With r2SCAN, we obtain for AlVNb<sub>6</sub> [Cmmm, orthorhombic] an a of 6.627 Å, a b-axis length of 9.143 Å, a c-axis lattice parameter of 4.532 Å, a density ρ of 7.685 g/cm³ and a ⟨d<sub>NN</sub>⟩ of 2.780 Å.
With HSE06, we obtain for FeSi<sub>2</sub> [Cmce, orthorhombic] (-3% (100) biaxial strain) an a of 9.940 Å, a b-axis length of 7.421 Å, a c-axis lattice parameter of 7.496 Å, a density ρ of 5.383 g/cm³, a ⟨d<sub>NN</sub>⟩ of 2.248 Å and a d<sub>min</sub>(Si–first shell) of 2.243 Å. Experimentally, FeSi2 (Cmce) has a = 9.863, b = 7.791, c = 7.833 Å (diffraction, on the paper's own axes). Experimentally, unstrained FeSi2 (β, orthorhombic, Cmce) has a density of 4.93 g/cm³ (X-ray).
With rVV10, we obtain for BeBr<sub>2</sub> [Ibam, orthorhombic] an a of 5.473 Å, a b-axis length of 10.318 Å and a c-axis lattice parameter of 5.583 Å. In experiments on it, a = 5.569, b = 10.405, c = 5.543 Å (diffraction, on the paper's own axes).
With PBE, we obtain for Rb3Nb2AsSe11 [Cc] an a of 15.392 Å, a b-axis length of 13.943 Å, a c-axis lattice parameter of 10.207 Å and a crystallographic angle β of 97.82 deg.